Simulation summary

HSE06 predicts that Cs₃Au₃Bi₂ in R3̄m, rhombohedral has a theoretical bandgap of 1.5 eV.
r2SCAN gives IrO₂(OH) in C2/c, monoclinic a theoretical bandgap of 0.0 eV.
HSE06 predicts that strontianite (strontium carbonate) has a theoretical bandgap of 6.5 eV.
MS-B86bl predicts that Ir₆Cd₃AlGa₂ in Cmmm, orthorhombic has a theoretical bandgap of 0.0 eV.
Measurements on NbAs (I41md) find a band gap of 0 eV (metallic, no gap). HSE06 gives NbAs (niobium arsenide) in I4₁md, tetragonal a theoretical bandgap of 0.0 eV.
OFR2 gives Mg₄ZnSe₅ in R3̄m, rhombohedral a theoretical bandgap of 1.2 eV.
HSE06 gives B₂PAs in P4̄m2, tetragonal a theoretical bandgap of 1.8 eV.
HSEsol predicts that a (100)-oriented surface of ZrNiGe in P4/nmm, tetragonal (13.3 Å film) has a theoretical bandgap of 0.0 eV.
HSE06 gives AgCrTiSe4 in Ima2 a theoretical bandgap of 0.6 eV.
HSE06 gives Rb₂NaInCl₆ in Fm3̄m, cubic a theoretical bandgap of 4.6 eV.
HISS gives Zr2TiCo2Si3 in Cmc21 (+2% biaxial strain in the (001) plane) a theoretical bandgap of 0.0 eV.
r2SCAN+rVV10 gives Rb2Tl2SnCl6 in C2/m a theoretical bandgap of 3.0 eV.